Simulation summary

NaCuSe [P4/nmm] by HSE06 -> calculated minimum direct energy gap 1.22 eV
KMnAs [P4/nmm] by HSE06 -> calculated minimum direct energy gap 1.87 eV
PbBiO2Cl [I4mm] by HSE06 -> calculated minimum direct energy gap 2.85 eV [experiment: PbBiO2Cl (alloy, I4/mmm): band gap = 2.4 eV (absorption edge in diffuse reflectance at ambient pressure)]
BeGa3AsTe4 [P1] by HSE06 -> calculated minimum direct energy gap 2.09 eV
LiSrLuN₂ [P3m1] by HSE06 -> calculated minimum direct energy gap 3.42 eV
RbCoF₄ [P4/mbm] by HSE06 -> calculated minimum direct energy gap 4.23 eV, ρ 3.96 g/cm3
Ca₂La₂N₃I [R3̄m] by HSE06 -> calculated minimum direct energy gap 1.71 eV, ρ 5.32 g/cm3, ΔE vs. competing phases 7 meV/atom
rubidium tin trichloride (RbSnCl₃) [R3m] by HSE06 -> calculated minimum direct energy gap 2.42 eV
rock-salt TlBr [Fm-3m] by HSE06 -> calculated minimum direct energy gap 2.71 eV [experiment: TlBr (Pm-3m): smallest direct gap = 3.05 eV (optical)]
Cs₄ZnAs₂ [R3̄m] by HSE06 -> calculated minimum direct energy gap 1.60 eV
PbPo(BO₃)₂ [R3̄] by HSE06 -> calculated minimum direct energy gap 4.52 eV
Cs₃Sn₂Br₇ [I4/mmm] by HSE06 -> calculated minimum direct energy gap 1.30 eV
potassium hexachloromanganate(IV) (K₂MnCl₆) [Fm3̄m] by r2SCAN+U -> calculated minimum direct energy gap 1.11 eV
CaCuAs [P63/mmc] by r2SCAN+rVV10 -> calculated minimum direct energy gap 0.96 eV
silver bromide (AgBr) [P3̄m1] by HSE06 -> calculated minimum direct energy gap 0.92 eV, ρ 5.80 g/cm3, ΔE vs. competing phases 62 meV/atom [experiment: AgBr (Fm-3m): density = 6.47 g/cm³ (single crystal, 293 K); AgBr (phase not stated): smallest direct gap = 4.44 eV (4.2 K, exciton peak plus binding energy, optical absorption)]
MnSiTeO₆ [P312] by r2SCAN+U+rVV10 -> calculated minimum direct energy gap 2.70 eV